DFT results

At the DFT (PBEsol) level, Si (at 6 GPa) shows a bulk modulus of 118 GPa. In the lab, Si (diamond, Fd-3m) at ambient pressure shows a bulk modulus of 97.7 GPa (0 K).
According to r2SCAN meta-GGA, orthorhombic perovskite GdGaO3 has a bulk modulus of 196 GPa.
At the PET-OMAD-S (machine-learned potential) level, B1 CsCl shows a bulk modulus of 15 GPa. When CsCl (CsCl structure, Pm-3m) is measured, the bulk modulus is 18 GPa (298 K, adiabatic).
At the DFT (PBEsol) level, tetragonal IrPd (#123) shows a bulk modulus of 294 GPa.
At the DFT (PBEsol) level, trigonal YScGaN3 (#156) (-0.75% biaxial strain in the (0001) plane) shows a bulk modulus of 205 GPa.
According to r2SCAN meta-GGA, NbW2CN2 (P-6m2) has a bulk modulus of 380 GPa.
According to SevenNet-0 (machine-learned potential), tetragonal NbMo2Al (#123) (remark: doubtful: it relaxed to a cell whose proportions differ from the given one's by over 8%) has a bulk modulus of 183 GPa.
According to DFT (PBEsol), Zr2TaWN2 (P4mm) has a bulk modulus of 170 GPa.
At the r2SCAN meta-GGA level, rhombohedral SrTi(BO3)2 (#167) shows a bulk modulus of 120 GPa.
At the DFT (PBEsol) level, AlB2N2P (P3m1) (-3% biaxial strain in the (0001) plane) shows a bulk modulus of 223 GPa.
At the DFT (PBEsol) level, zinc-blende GaSb (F-43m) (+1.5% biaxial strain in the (110) plane) shows a bulk modulus of 47 GPa. Experimentally, unstrained GaSb (F-43m) has a bulk modulus of 57 GPa.
According to DFT (PBEsol), rhombohedral Ta2NbN3 (#155) has a bulk modulus of 356 GPa.